Simulation summary

Q: What does DFT-r2SCAN give for ζ-C3Ta4?
A: The bulk modulus is 303 GPa.

Task: estimate the r2SCAN+rVV10 result for rubidium tetraiodozincate (Rb2ZnI4) (P21/m, #11).
Answer: formation energy from the elements -1.30 eV/atom

Q: What does DFT-r2SCAN give for N2Na2Ti (P4/nmm, #129)?
A: The ρ_calc is 3.31 g/cc and the E_coh per atom is 4.15 eV/atom.

When AgBF5 (P4/n) is measured, the volume is 12.86 Å³/atom (diffraction).
Task: estimate the DFT-r2SCAN result for AgBF5 (I-4, #82).
Answer: volume 12.4 Å³/atom

Task: estimate the r2SCAN+rVV10 result for NaGdF4 (P3).
Answer: maximum local magnetic moment 6.89 μ_B, J_s 0.37 T and energy by which FM order is favored over the best competing order 0.0 meV per magnetic atom

Q: What does DFT-r2SCAN give for AuSr3 (R-3, #148)?
A: The magnetic moment per atom is 0.09 μB per atom.

Q: What does DFT-r2SCAN give for InMoF6 (Imma)?
A: The ρ_calc is 3.18 g/cc, the energy above the convex hull of competing phases is 29 meV per atom and the E_coh per atom is 4.33 eV/atom.

In the lab, KMnO4 (Pnma) shows a density of 2.703 g/cm³ (293 K) and a cohesive energy of 2203.8 kJ/mol (298 K).
Task: estimate the DFT-r2SCAN result for potassium manganate(VII) (KMnO4) (Pnma, #62).
Answer: ρ_calc 2.79 g/cc and E_coh per atom 4.13 eV/atom